Computed values

crystal & symmetry & system & functional & remark & result & observed \\
\hline
rhombohedral Al3 Ge3 La1 & R3̄ & - & r2SCAN & - & permittivity at 633 nm (ε1) 16; permittivity at 633 nm (ε2) 15 & - \\
tetragonal Au9 Sr1 Zn2 & I4₁/amd & - & r2SCAN & - & formation energy -0.32 eV per atom & - \\
La2Pt6Sn & C2/m & - & r2SCAN & - & elastic constant (C11) 215 GPa; elastic constant (C12) 111 GPa; elastic constant (C13) 114 GPa; elastic constant (C22) 228 GPa; elastic constant (C23) 122 GPa; elastic constant (C33) 205 GPa & - \\
trigonal As2 O6 Pb1 & P3̄1m & As self-interstitial (Asᵢ) & r2SCAN with HSE06 band edges & - & zero phonon line (hole capture at charge 0) 2.28 eV; relaxation energy (hole capture at charge 0) 1.40 eV; mean phonon energy (hole capture at charge 0) 37 meV; classical barrier to nonradiative capture (hole capture at charge 0) 0.14 eV; emission peak if radiative (hole capture at charge 0) 0.88 eV; emission width at 300 K (hole capture at charge 0) 0.68 eV & - \\
Ti₃B₄(001) (Immm)/RbLaO₂(101̄4) (R3̄m) junction, lattice match 2 & - & - & r2SCAN+rVV10 & - & shortest distance across 1.93 Å; interface dipole 3.27 eV & - \\
Mg & R-3m & - & r2SCAN & - & reflectance (450 nm) 92 %; reflectance (550 nm) 93 %; reflectance (633 nm) 93 %; reflectance (650 nm) 93 % & - \\
glassy In₂O₃-SiO₂-Al₂O₃-ZnO (37.9 mol% SiO₂, 10.6 mol% ZnO and 9.8 mol% Al₂O₃, balance In₂O₃) & - & - & r2SCAN+rVV10 & a learned potential made the glass & Cahill-Pohl minimum thermal conductivity at 300 K 0.95 W/(m K); Cahill-Pohl minimum thermal conductivity at high temperature 1.1 W/(m K); longitudinal speed of sound 5.23 km/s; transverse speed of sound 2.67 km/s & - \\
cubic Mg1 S4 Zn3 & P4̄3m & S vacancy (V_S) & DD-RSH-CAM & - & transition level above valence band (+2/0) 2.30 eV; transition level below conduction band (+2/0) 2.07 eV; transition level above valence band (0/-1) 3.85 eV; transition level below conduction band (0/-1) 0.52 eV; transition level above valence band (-1/-2) 4.18 eV; transition level below conduction band (-1/-2) 0.18 eV & - \\
rhombohedral Hf1 Ni3 & R3̄m & - & r2SCAN & - & states at the Fermi level per eV per atom of its element (Hf 5d) 0.12; states at the Fermi level per eV per atom of its element (Ni 3d) 0.21 & - \\
hexagonal Ga2 Mn1 Nb6 & P6̄2m & - & r2SCAN & - & mean spins within spheres (Mn) 1.30 μB & - \\
rhombohedral Al1 Ca2 Pt3 & R3̄m & - & r2SCAN & - & field gradient Vzz (Ca) 0.26 ×10²¹ V/m²; field gradient's asymmetry (Ca) 0.00; quadrupole coupling size (Ca) 0.258 MHz; highest NQR line (Ca) 0.055 MHz; field gradient Vzz (Al) -2.34 ×10²¹ V/m²; field gradient's asymmetry (Al) 0.00 & - \\
tetragonal Mg1 Pt5 Zn2 & I4/mmm & - & r2SCAN & - & absorption of a small sphere in water (400 to 700 nm) 14 μm²/μm³; absorption of a small sphere in water (700 to 1350 nm) 4.3 μm²/μm³ & - \\
monoclinic Cs3 Pu2 Sc1 Te6 & C2/m & - & r2SCAN+rVV10 shifted to the HSE06 gap & - & calculated onset above band gap 0.28 eV; onset of direct absorption at 10 per μm 2.83 eV; direct absorption at 589 nm 1.1 per μm; efficiency of an ideal solar cell 0.5 μm thick by direct absorption 16.6 % & - \\
orthorhombic Ga3 In1 N4 & Cmc2₁ & - & an optimally tuned hybrid with spin-orbit coupling & - & calculated band gap 2.40 eV & Ga3 In1 N4 (alloy, P63mc): band gap 2.55 eV (film, 105 nm, 295 K, optical transmission) \\
cubic As1 Ba3 Cl3 & Pm3̄m & - & HSE06 & - & calculated least direct gap 1.61 eV; calculated band gap with spin-orbit coupling 1.57 eV & - \\
rhombohedral Be3 Cd1 Se3 Te1 & R3m & - & SevenNet-l3i5 (machine-learned potential) & - & bulk modulus 56 GPa & - \\
orthorhombic Al2 Ba3 P4 & Pnma & - & r2SCAN+rVV10 & - & isochoric specific heat at 298 K 0.347 J/(g K) & - \\
monoclinic aluminum tantalate & C2/m & - & r2SCAN & - & bulk modulus 202 GPa & - \\
monoclinic Br1 Cl4 Pb2 Tl1 & C2/m & - & r2SCAN+rVV10 & - & volume 28.6 Å³ per atom & - \\
rhombohedral K4 Np3 S8 V1 & R3̄m & - & r2SCAN+rVV10 & - & field gradient Vzz (V) -1.00 ×10²¹ V/m²; field gradient's asymmetry (V) 0.00; quadrupole coupling size (V) 1.26 MHz; highest NQR line (V) 0.271 MHz & - \\
tetragonal Hf2 Mn1 Pt1 & P4/mmm & - & r2SCAN & - & states at the Fermi level per eV per atom of its element (Hf 5d) 0.74; states at the Fermi level per eV per atom of its element (Mn 3d) 0.81; states at the Fermi level per eV per atom of its element (Pt 5d) 0.32 & - \\
monoclinic bismuth telluride & C2/m & H interstitial (Hᵢ), in the growth that favours it most & r2SCAN+rVV10 with HSE06 band edges & - & formation energy with Fermi level at valence band top (charge +1) 0.84 eV; formation energy with Fermi level at valence band top (charge 0) 1.38 eV; formation energy with Fermi level at valence band top (charge -1) 2.19 eV & - \\
cubic Cu4 Mg1 Y1 & F4̄3m & Mo at infinite dilution & r2SCAN & it replaces Cu; with a chemical potential of -0.24 eV for the replaced atom & heat of solution from its element 1.40 eV & - \\
HfZrPdAg & P4mm & - & r2SCAN & - & interband ε2 (3 eV) 17; interband ε2 (5 eV) 8.7 & - \\